Compound & Symmetry & System & Method & Remark & Result & measured \\
\hline
In13 Mg3 & P4/mmm & - & r2SCAN & - & spectral reflectance R(λ) at 450 nm 90 %; spectral reflectance R(λ) at 550 nm 91 %; spectral reflectance R(λ) at 633 nm 92 %; spectral reflectance R(λ) at 650 nm 92 % & - \\
BaCuO2Br & Cmcm & - & r²SCAN + SOC & - & r²SCAN energy gap with spin-orbit interaction 1.16 eV & - \\
shortite Na2Ca2(CO3)3 & - & - & an estimate of Ce³⁺'s light (r²SCAN+U ΔSCF and a learned potential's force constants, scaled to measurement) & - & estimated photon energy of 5d → 4f emission from trivalent cerium 3.49 eV & - \\
As1 Bi1 Rh2 & P2_1/c & neutral As vacancy, 32-atom simulation cell & PBEsol & - & mean density of states in a window of roughly ±0.4 eV centred on E_F 0.554 states/eV per atom & - \\
Au1 Sb2 Sn1 & I-42d & - & HISS & - & mean density of states in a window of roughly ±0.2 eV centred on E_F 0.453 states/eV per atom & - \\
Cs1 F6 K1 Pa1 & P-31c & - & r2SCAN & - & magnetization 0.052 T & - \\
LaCrSe3 & Pnma & at 300 K & r2SCAN & - & median mean free path Λ of thermal energy carriers 19 nm; median group velocity of heat-carrying phonons 2.2 km s⁻¹; median relaxation time τ of the heat carriers 8.6 ps & - \\
YV0.25As0.75O4 & I4_1/amd & random solid solution & HSE06 & - & calculated band gap 5.24 eV & - \\
Ba2 Pd3 Rh1 Sn4 & P-4m2 & - & r2SCAN & - & orbital-resolved DOS at E_F for Ba 5d (eV⁻¹ per Ba atom) 0.50; orbital-resolved DOS at E_F for Rh 4d (eV⁻¹ per Rh atom) 0.85; orbital-resolved DOS at E_F for Pd 4d (eV⁻¹ per Pd atom) 0.27; orbital-resolved DOS at E_F for Sn 5s (eV⁻¹ per Sn atom) 0.054; orbital-resolved DOS at E_F for Sn 5p (eV⁻¹ per Sn atom) 0.61 & - \\
As in place of Si at the interface of Ti5Si3(0001) on Si(111) & - & 1.95×10¹⁴ per cm² & r2SCAN & another sort of site lies lower; an idealized interface; this method failed its lab check & n-type Schottky barrier Φ_Bn 0.48 eV; Schottky barrier height to p-type material, φ_Bp 0.30 eV & - \\
Mn4 Mo5 Nb1 & P4/mmm & - & PET-OMat-S (machine-learned potential) & - & Hill-averaged shear modulus G_H 56.56 GPa; modulus of elasticity (Hill average) 152.6 GPa; single-crystal elastic constant C11 229.0 GPa; single-crystal elastic constant C12 144.1 GPa; single-crystal elastic constant C13 127.1 GPa; single-crystal elastic constant C33 259.7 GPa & - \\
Cu1 Ge1 O6 Te1 & C2/c & - & r2SCAN & - & bulk-to-shear modulus ratio 2.62; speed of longitudinal sound waves 5.57 km s⁻¹; transverse sound velocity 2.80 km s⁻¹; average sound velocity 3.14 km s⁻¹; θ_D 422 K; κ_L,min 1.3 W/m-K & - \\
Ni3Pd4Cu & P4mm & - & r2SCAN & - & mass density 10.67 g/cm³; signed distance to the hull of all other phases (positive above) 46 meV atom⁻¹; cohesive energy (E_coh) 4.28 eV atom⁻¹; density of states at the Fermi level 0.79 per eV per atom & - \\
Sr2CuO3 & Immm & neutral Cu vacancy, Cu-rich & r2SCAN & - & formation energy of the unrelaxed defect 3.43 eV; change in total magnetic moment 1 μ_B & - \\
Co1 Ni1 Si2 V2 & P-4m2 & +1% (001) biaxial strain, out-of-plane dimension fixed & optB88-vdW & doubtful & total magnetic moment per atom 0.12 μB/atom & - \\
Mg1 O3 Sn1 & Pnma & - & DD-r²SCANH & - & calculated band gap 5.28 eV & Mg1 O3 Sn1 (phase not stated): optical gap = 3.38 eV (film, direct allowed, spray-deposited from 1:1 Mg:Sn solution, annealed at 500 C, Tauc plot) \\
Hf2Zr2CN3 & P-3m1 & - & HSE06 & without LO-TO splitting & maximum zone-center phonon frequency (no LO-TO splitting) 710 cm-1 & - \\
C8H16CuF6N4O4V & P2/c & - & r²SCAN+rVV10 & - & hull distance 207 meV atom⁻¹; cohesive energy (E_coh) 4.45 eV atom⁻¹; mass density 1.97 g/cm³ & - \\
Ni2SSe2 & R-3m & - & r²SCAN+rVV10 & doubtful: it includes the strain energy of another functional's geometry & ΔE_f -0.31 eV atom⁻¹ & - \\
C6H6N4O3Pb & P-1 & - & r²SCAN+rVV10 & - & elastic stiffness constant C11 28.0 GPa; elastic stiffness constant C12 18.6 GPa; elastic stiffness constant C13 13.7 GPa; elastic stiffness constant C22 62.3 GPa; elastic stiffness constant C23 20.5 GPa; elastic stiffness constant C33 47.3 GPa & - \\
MgS & P63mc & - & WC & doubtful: it includes the strain energy of another functional's geometry & E − E(P42/mnm) -23.58 meV atom⁻¹ & - \\
Ru4 Sc3 Ti1 & R-3m & - & r2SCAN & - & bare intraband plasma frequency ħω_p 6.38 eV; energy of the lowest plasmon mode 11.21 eV; percentage of solar radiation absorbed by an opaque slab 42 %; daylight transmission at 10 nm thickness 23 %; width of the hyperbolic frequency range 0.00 eV; mean imaginary part of the interband dielectric function from 800 to 2500 nm 11 & - \\
Sr4Ti3O10 & I4/mmm & at 12 GPa & r2SCAN & - & relative volume change -6.171 % & - \\
Ag3 K1 Se4 Zr1 & P-43m & uniaxially strained by -0.8% along [110] & PBEsol & - & E(ε) − E(0) 0.011 meV atom⁻¹; σ (uniaxial, tension positive) -0.013 GPa & - \\
Al1 Se2 Te1 Y4 & P2/m & - & r²SCAN+rVV10 & - & average Bader volume per Y atom 17.1 Å3; average Bader volume per Al atom 35.7 Å3; average Bader volume per Te atom 38.6 Å3; average Bader volume per Se atom 32.7 Å3 & - \\
LaPd3(100) (Pm-3m)/PbS(100) (Fm-3m) junction & - & - & r²SCAN+rVV10 & this method failed a lab check: work of separation & work of separation (WoS) 1.63 J m⁻² & - \\
S2 W1 & P6_3/mmc & Si interstitial migration, bulk 2H, net charge 0 & HSE06 & - & E_mig within the (0 0 1) plane 0.67 eV & - \\
Cd1 Mg2 Se4 Zn1 & I-42m & Li incorporated on the Cd sublattice, defect formation energy minimized over growth conditions & r²SCAN+rVV10 with HSE06 band edges & further charges may be stable & formation energy with the Fermi level at midgap 0.31 eV & - \\
ThP & Fm-3m & - & r2SCAN & - & modulus of elasticity in shear 58 GPa; modulus of elasticity in tension 150 GPa & - \\
Fe1 Ge1 Zn1 & Pmmm & - & r2SCAN & - & spectral reflectance R(λ) at 450 nm 59 %; spectral reflectance R(λ) at 550 nm 54 %; spectral reflectance R(λ) at 633 nm 51 %; spectral reflectance R(λ) at 650 nm 51 % & - \\
Au2 Ba1 Ge1 & I-4m2 & - & r2SCAN & - & bare intraband plasma frequency ħω_p 2.52 eV; lowest principal unscreened plasma frequency 2.31 eV; percentage of solar radiation absorbed by an opaque slab 57 %; daylight transmission at 10 nm thickness 22 %; width of the hyperbolic frequency range 0.00 eV; mean imaginary part of the interband dielectric function from 800 to 2500 nm 6.9 & - \\
Bi2 Ge1 S2 Te2 & R3m & freestanding sheet, 1-layer & GW (G0W0@PBEsol) & - & calculated band gap 1.15 eV & - \\